Within r2SCAN+U, CrBiO₃ (space group No. 14) is found to have a mean Bader basin volume (Bi) of 19.0 Å³, a mean Bader basin volume (Cr) of 7.6 Å³ and a mean Bader basin volume (O) of 12.0 Å³. CdSe (space group No. 87) was studied in r2SCAN+rVV10 shifted to the HSE06 gap, where its calculated onset above band gap equals 0.10 eV, its onset of direct absorption at 10 per μm equals 2.90 eV, its direct absorption at 589 nm equals 2.6 per μm and its efficiency of an ideal solar cell 0.5 μm thick by direct absorption equals 25.0 %. As measured, C6H10O3 (P32) at ambient pressure has a volume of 8.81 Å³/atom (180 K, diffraction). C₆H₁₀O₃ (space group No. 145) (at 2 GPa) was studied in HSE06+D3(BJ), where its volume equals 8 Å³ per atom. BaRh12P6 (space group R-3m) was studied in DFT-r2SCAN, where its electrons per atom (filled shells, Ba 5p) equals 6.0, its band centre from the Fermi level (filled shells, Ba 5p) equals -13.77 eV, its electrons per atom (filled shells, Rh 4d) equals 8.2, its band centre from the Fermi level (filled shells, Rh 4d) equals -3.06 eV, its electrons per atom (filled shells, P 3p) equals 3.4 and its band centre from the Fermi level (filled shells, P 3p) equals -5.80 eV. Within DFT-r2SCAN, Ca2Ga2Sn2O9 (space group Pbcn) is found to have a distance to the next valence band of 0.00 eV. MnV₂ (space group No. 139) was studied in DFT-PBEsol, where its volume equals 12 Å³ per atom. Within MS-PBEl, RuAl5 (space group P2/m) is found to have a volume of 15 Å³ per atom. Os₂Si₃ (space group No. 60) was studied in r2SCAN with HSE06 band edges, where its p type limit above valence band equals 0.24 eV and its n type limit below conduction band equals 0.07 eV. PdBaF₄ (space group No. 140) was studied in DFT-r2SCAN, where its formation energy equals -2.8 eV per atom. Within GW (G₀W₀@r2SCAN), MoO₅P (space group No. 85) is found to have a calculated band gap of 3.0 eV. Within DFT-HSE06, PbNa₂GeSe₄ (space group No. 8) (+0.75% biaxial strain in the (010) plane) is found to have a volume of 26 Å³ per atom. a-(In₂O₃)₀.₃₃₃(HfO₂)₀.₃₆(SiO₂)₀.₂₂₇(GeO₂)₀.₀₈ was studied in r2SCAN+rVV10 (remark: a learned potential made the glass), where its harmonic heat capacity (500 K) equals 0.423 J/(g K) and its harmonic heat capacity (600 K) equals 0.439 J/(g K). Al₃Pt₄Sr₂Si (space group No. 115) was studied in DFT-r2SCAN, where its states at the Fermi level per eV per atom of its element (Sr 4d) equals 0.45, its states at the Fermi level per eV per atom of its element (Pt 5d) equals 0.29, its states at the Fermi level per eV per atom of its element (Al 3p) equals 0.41 and its states at the Fermi level per eV per atom of its element (Si 3p) equals 0.60. Zn₄ZrSc₅ (space group No. 123) was studied in DFT-r2SCAN, where its electron phonon coupling lambda equals 0.51, its three lowest branches share of lambda equals 21 %, its superconducting temperature equals 1.1 K, its superconducting temperature anisotropic equals 1.5 K, its superconducting temperature by McMillan's formula equals 1.3 K and its superconducting temperature by Allen and Dynes formula equals 1.4 K. Within DFT-r2SCAN, a neutral lutetium vacancy in C-type Lu₂O₃ (site 24d at 0.28 0 0.25, Lu-rich) is found to have a formation energy of 13.9 eV. Co₂BaGeP (space group No. 107) was studied in DFT-r2SCAN, where its formation energy equals -0.6 eV per atom. TiAl(101)/RuGa₂(001), fit 2 was studied in r2SCAN+rVV10, where its shortest distance across equals 2.65 Å and its interface dipole equals 0.107 eV. Zn₅Pd₆Fe (space group No. 12) was studied in r2SCAN+rVV10, where its volume equals 14 Å³ per atom. Sr₃SbAs (space group No. 59) was studied in r2SCAN+rVV10 (remark: has imaginary modes; without LO-TO splitting), where its highest zone-center phonon equals 170 cm⁻¹. Al₉Ga₃SrO₁₉ (space group No. 194) was studied in DFT-r2SCAN, where its electron density of states mass equals 0.48 m_e, its effective density of conduction states at 300 K equals 8.4e+18 per cm³, its distance to the next conduction band equals 0.01 eV, its hole mass equals 3.1 m_e, its hole density of states mass equals 3.7 m_e and its effective density of valence states at 300 K equals 1.8e+20 per cm³. Ga₂Cu₂Ni₂TiHf (space group No. 115) was studied in DFT-r2SCAN, where its shear modulus equals 54.3 GPa, its Young's modulus equals 147 GPa, its Poisson ratio equals 0.35, its density equals 9.44 g/cm³, its hydrostatic bulk modulus equals 166 GPa and its universal anisotropy index equals 2.2. RuCoBa₂O₆ (space group No. 12) was studied in r2SCAN+U, where its electron effective mass equals 35.00 electron masses. Within DFT-r2SCAN, IrRhV₆ (space group No. 200) is found to have a formation energy of -0.5 eV per atom. InMgBr₂Cl (space group No. 123) was studied in DFT-PBEsol, where its volume equals 27 Å³ per atom. Experiment gives FeO (Fm-3m) an ordered moment of 4.03 μB (for Fe, for the composition Fe₀.₉₉O, at 8 K, by neutron diffraction, on a powder). Within r2SCAN+U, FeO (space group No. 15) is found to have a largest atomic moment of 3.37 μB, a magnetisation of 0.00 T and a lead of parallel spins over the best other order of -61 meV per magnetic atom. Within AFQMC, Li₂SiTeO₆ (space group No. 146) is found to have a cohesive energy of 4.774 eV/atom. Within r2SCAN+rVV10, the InSe (010) surface (space group No. 58) (outermost layer Se, subsurface In, from the bulk band edges) is found to have a surface ionization energy of 6.1 eV. Within r2SCAN+U, TlV2(P2O7)2 (space group P-1) is found to have an electron effective mass of 4.50 electron masses. Within DFT-r2SCAN, Al₃Zn₃Mg (space group No. 176) is found to have an interband ε2 (0.5 eV) of 251, an interband ε2 (0.75 eV) of 132, an interband ε2 (1 eV) of 82, an interband ε2 (1.25 eV) of 61, an interband ε2 (1.5 eV) of 46 and an interband ε2 (2 eV) of 23. Within HSEsol, Al₃BSb₄ (space group No. 38) is found to have a calculated smallest direct gap of 0.371 eV. Within DFT-r2SCAN, BaSrCa2Ni (space group P4/mmm) is found to have a plasma frequency of 2.91 eV, a rms Fermi velocity of 4.34 ×10⁵ m/s and a resistivity times mean free path of 26.5 ×10⁻¹⁶ Ω m². Within DFT-r2SCAN, Al₃RhSr (space group No. 129) is found to have a plasma frequency of 3.14 eV, a rms Fermi velocity of 4.21 ×10⁵ m/s, a resistivity times mean free path of 25.0 ×10⁻¹⁶ Ω m², a lowest plasma frequency of 2.31 eV, a highest plasma frequency of 3.48 eV and a resistivity times mean free path along best axis of 21.6 ×10⁻¹⁶ Ω m².